Computed values

MgTe [R-3m] | r²SCAN+rVV10 | entropy of lattice vibrations at 50 K 13.0 J/(mol K) | entropy of lattice vibrations at 100 K 30.6 J/(mol K) | entropy of lattice vibrations at 200 K 57.4 J/(mol K) | entropy of lattice vibrations at 298 K 75.6 J/(mol K) | entropy of lattice vibrations at 600 K 109.4 J/(mol K) | entropy of lattice vibrations at 1000 K 134.6 J/(mol K); vs lab value: MgTe (hexagonal, P63mc): standard entropy = 74.5 J/(mol K) (298 K)
Nb4CrSi3 [I4/mcm] | r2SCAN | entropy of lattice vibrations at 50 K 7.2 J/(mol K) | entropy of lattice vibrations at 100 K 43.2 J/(mol K) | entropy of lattice vibrations at 200 K 127.2 J/(mol K) | entropy of lattice vibrations at 298 K 193.6 J/(mol K) | entropy of lattice vibrations at 600 K 323.2 J/(mol K) | entropy of lattice vibrations at 1000 K 423.2 J/(mol K)
CuAlSeS [I212121] | r2SCAN | entropy of lattice vibrations at 50 K 13.2 J/(mol K) | entropy of lattice vibrations at 100 K 40.0 J/(mol K) | entropy of lattice vibrations at 200 K 86.0 J/(mol K) | entropy of lattice vibrations at 298 K 119.6 J/(mol K) | entropy of lattice vibrations at 600 K 185.2 J/(mol K) | entropy of lattice vibrations at 1000 K 235.2 J/(mol K)
ordered Bi2Se1.5S1.5 [Pmc2_1, orthorhombic] | r²SCAN+rVV10 | entropy of lattice vibrations at 50 K 39.5 J/(mol K) | entropy of lattice vibrations at 100 K 91.0 J/(mol K) | entropy of lattice vibrations at 200 K 163.5 J/(mol K) | entropy of lattice vibrations at 298 K 210.0 J/(mol K) | entropy of lattice vibrations at 600 K 295.5 J/(mol K) | entropy of lattice vibrations at 1000 K 359.0 J/(mol K)
ZnNiP4O12 [C2/c, monoclinic] | r²SCAN+U | entropy of lattice vibrations at 50 K 18 J/(mol K) | entropy of lattice vibrations at 100 K 68 J/(mol K) | entropy of lattice vibrations at 200 K 182 J/(mol K) | entropy of lattice vibrations at 298 K 283 J/(mol K) | entropy of lattice vibrations at 600 K 517 J/(mol K) | entropy of lattice vibrations at 1000 K 724 J/(mol K)
ordered Cs0.75Na0.25Pb [Cmcm, orthorhombic] | r2SCAN | entropy of lattice vibrations at 50 K 37.4 J/(mol K) | entropy of lattice vibrations at 100 K 66.6 J/(mol K) | entropy of lattice vibrations at 200 K 99.6 J/(mol K) | entropy of lattice vibrations at 298 K 119.2 J/(mol K) | entropy of lattice vibrations at 600 K 153.8 J/(mol K) | entropy of lattice vibrations at 1000 K 179.2 J/(mol K)
WTe2 [R3m, rhombohedral] | r²SCAN+rVV10 | entropy of lattice vibrations at 50 K 14.4 J/(mol K) | entropy of lattice vibrations at 100 K 41.4 J/(mol K) | entropy of lattice vibrations at 200 K 83.7 J/(mol K) | entropy of lattice vibrations at 298 K 111.3 J/(mol K) | entropy of lattice vibrations at 600 K 162.3 J/(mol K) | entropy of lattice vibrations at 1000 K 200.4 J/(mol K); vs lab value: WTe2 (Pmn21): standard entropy = 132.7 J/(mol K) (298.15 K, adiabatic calorimetry)
Sn3O4 [P2_1/c, monoclinic] | r²SCAN+rVV10 | entropy of lattice vibrations at 50 K 16.1 J/(mol K) | entropy of lattice vibrations at 100 K 50.4 J/(mol K) | entropy of lattice vibrations at 200 K 114.1 J/(mol K) | entropy of lattice vibrations at 298 K 164.5 J/(mol K) | entropy of lattice vibrations at 600 K 271.6 J/(mol K) | entropy of lattice vibrations at 1000 K 357.7 J/(mol K)
HfP2O6F2 [P-3m1, trigonal] | r²SCAN+rVV10 | entropy of lattice vibrations at 50 K 24 J/(mol K) | entropy of lattice vibrations at 100 K 65 J/(mol K) | entropy of lattice vibrations at 200 K 145 J/(mol K) | entropy of lattice vibrations at 298 K 210 J/(mol K) | entropy of lattice vibrations at 600 K 358 J/(mol K) | entropy of lattice vibrations at 1000 K 484 J/(mol K)
Mg2CdZnS4 [I-42m] | r2SCAN | entropy of lattice vibrations at 50 K 25.6 J/(mol K) | entropy of lattice vibrations at 100 K 73.6 J/(mol K) | entropy of lattice vibrations at 200 K 164.0 J/(mol K) | entropy of lattice vibrations at 298 K 231.2 J/(mol K) | entropy of lattice vibrations at 600 K 362.4 J/(mol K) | entropy of lattice vibrations at 1000 K 462.4 J/(mol K)
BiTaF8 [P2_1/m, monoclinic] | r²SCAN+rVV10 | entropy of lattice vibrations at 50 K 40 J/(mol K) | entropy of lattice vibrations at 100 K 101 J/(mol K) | entropy of lattice vibrations at 200 K 206 J/(mol K) | entropy of lattice vibrations at 298 K 284 J/(mol K) | entropy of lattice vibrations at 600 K 442 J/(mol K) | entropy of lattice vibrations at 1000 K 565 J/(mol K)
Ba3SrIrO6 [R-3c, rhombohedral] | r2SCAN | entropy of lattice vibrations at 50 K 30 J/(mol K) | entropy of lattice vibrations at 100 K 94 J/(mol K) | entropy of lattice vibrations at 200 K 210 J/(mol K) | entropy of lattice vibrations at 298 K 298 J/(mol K) | entropy of lattice vibrations at 600 K 475 J/(mol K) | entropy of lattice vibrations at 1000 K 613 J/(mol K)
Rb2Hg3Se4 [Ibam] | r²SCAN+rVV10 | entropy of lattice vibrations at 50 K 126.0 J/(mol K) | entropy of lattice vibrations at 100 K 242.1 J/(mol K) | entropy of lattice vibrations at 200 K 382.5 J/(mol K) | entropy of lattice vibrations at 298 K 468.9 J/(mol K) | entropy of lattice vibrations at 600 K 624.6 J/(mol K) | entropy of lattice vibrations at 1000 K 738.9 J/(mol K)
CsIO3 [Pmn2_1, orthorhombic] | r2SCAN | entropy of lattice vibrations at 50 K 29.5 J/(mol K) | entropy of lattice vibrations at 100 K 69.5 J/(mol K) | entropy of lattice vibrations at 200 K 125.0 J/(mol K) | entropy of lattice vibrations at 298 K 164.0 J/(mol K) | entropy of lattice vibrations at 600 K 241.5 J/(mol K) | entropy of lattice vibrations at 1000 K 302.5 J/(mol K); vs lab value: CsIO3 (phase not stated): standard entropy = 167 J/(mol K) (298 K)
CaMgTe2 [R-3m] | r²SCAN+rVV10 | entropy of lattice vibrations at 50 K 22.0 J/(mol K) | entropy of lattice vibrations at 100 K 62.4 J/(mol K) | entropy of lattice vibrations at 200 K 121.2 J/(mol K) | entropy of lattice vibrations at 298 K 158.8 J/(mol K) | entropy of lattice vibrations at 600 K 227.2 J/(mol K) | entropy of lattice vibrations at 1000 K 277.6 J/(mol K)
Hf2Al [I4/mcm, tetragonal] | r2SCAN | entropy of lattice vibrations at 50 K 13.8 J/(mol K) | entropy of lattice vibrations at 100 K 39.9 J/(mol K) | entropy of lattice vibrations at 200 K 79.5 J/(mol K) | entropy of lattice vibrations at 298 K 106.5 J/(mol K) | entropy of lattice vibrations at 600 K 156.9 J/(mol K) | entropy of lattice vibrations at 1000 K 194.7 J/(mol K)